Compound, Symmetry, Theory, Remark, Result, experiment
trigonal Mg2ZrN2, P-3m1, DFT (r2SCAN), -, hyperbolic window width ΔE 0.98 eV; C*ab 35; lightness index L* 69; a* 7; b* 35; minimum plasma energy over polarizations 1.97 eV, -
cubic Nb3Al2C, P4132, DFT (r2SCAN), -, dω/dP of the highest-frequency phonon 5.3 cm-1/GPa; mode Grüneisen parameter γ of the highest optical phonon 1.57; smallest Gruneisen parameter of phonon modes at 50 cm-1 and above 1.13; incompressibility 199 GPa, -
GeMoO4, I41md, hybrid DFT (HSE06), -, "theoretical smallest direct band-gap energy Eg,dir 1.15 eV", -
Nb3Zn/a-ZrO2 interface, -, r2SCAN with HSE06 band edges, a learned potential made the glass; doubtful, p-type barrier height 4.052 eV, -
BaMgGa2Al, I-4m2, DFT (r2SCAN), -, min. optical phonon freq. at Γ (imag. as negative) 98.34 cm^-1, -
hexagonal NbN(10-10)/trigonal La2O2Se(01-11), -, r2SCAN+rVV10, this method failed a lab check: work of separation, W_sep 0.74 J/m2, -
tetragonal Zn3BeAl8O16, P-4m2, DFT (r2SCAN), -, V/N 9 Å3/atom, -
MgMnCl6, P312, DFT (PBEsol), -, V/N 20 Å3/atom, -
rhombohedral PbSnTe2, R-3m, HSE06 + SOC, -, thermoelectric power of the undoped crystal at 300 K 10 μV K⁻¹; thermoelectric power of the undoped crystal at 600 K 21 μV K⁻¹; thermoelectric power of the undoped crystal at 900 K 31 μV K⁻¹, -
monoclinic La6SbAs2Te3, C2/m, r2SCAN+rVV10, -, shear modulus of elasticity 34.6 GPa; elastic modulus 87.7 GPa; negative ratio of transverse to axial strain 0.27; mass per unit volume 6.34 g/cc; inverse volume compressibility 62.8 GPa; universal anisotropy index A^U 1.9, -
tetragonal LaCuOS, P4/nmm, hybrid DFT (HSE06), -, V/N 17 Å3/atom, volume 17.00 Å³/atom (diffraction)
CsCl-type YAg(110)/orthorhombic Mo2C(010), -, r2SCAN+rVV10, -, W_sep 3.71 J/m2; shortest nearest-neighbour distance across the interface 2.31 angstrom; contact potential difference -0.99 eV, -
CsRhH4, C2/c, DFT (r2SCAN), -, energy offset between the first and second valence bands 0.00 eV, -
Sr3WN4, Pmn21, DFT (r2SCAN), -, bulk modulus K 78 GPa, -
AgAlTe2, I-42d, evGW0, -, theoretical band-gap energy 2.5 eV, band gap 2.35 eV
hexagonal ZnO(10-10)/tetragonal SrAu2O4(100), -, r2SCAN+rVV10, -, W_sep 1.53 J/m2; shortest nearest-neighbour distance across the interface 1.93 angstrom; interfacial dipole -0.105 eV, -